Formula, Space group, System, Functional, Volume [Å³/atom], measured
orthorhombic Cr2ZrTaO8, Cmmm, -, DFT-r2SCAN, 11.0, -
trigonal Zn2SCl2, P-3m1, -, rVV10, 19.8, -
Cr2SiO4, Fddd, -, PBE0, 11.1, volume = 10.89 Å³/atom (diffraction)
rhombohedral Zn5S2Se2Te, R3m, "biaxial ε_∥ = -1.5%, (10-10) plane", DFT (LDA), 21.2, -
orthorhombic C9H3Cl3O3, P212121, -, r2SCAN+rVV10, 13.6, -
NbS2, R3m, -, r2SCAN+rVV10, 19.6, -
trigonal Mg2SeTe, P3m1, at 1.5 GPa, DFT-HSE06, 28.8, -
LiMgN3O6, R3m, -, SevenNet-0 (machine-learned potential), 12.1, -
Y6SnBi2Te3, C2/m, -, r2SCAN+rVV10, 30.0, -
B1 titanium carbide, -, -, DFT-HSE06, 10.0, volume = 10.13 Å³/atom (diffraction)
tetragonal PdNiSn4, P4/mmm, at 4 GPa, DFT-HSE06, 20.5, -
rhombohedral Li4NpTa3N8, R-3m, -, DFT-r2SCAN, 11.0, -
LuScIn4S8, C2/m, -, r2SCAN+SOC, 23.9, -
hexagonal Ca3IrIn3Sn2, P-62m, -, DFT-r2SCAN, 25.0, -
orthorhombic WCr2, Fmmm, -, TM, 12.9, -
rhombohedral Ni6In5Sn, R32, -, DFT-PBEsol, 17.0, -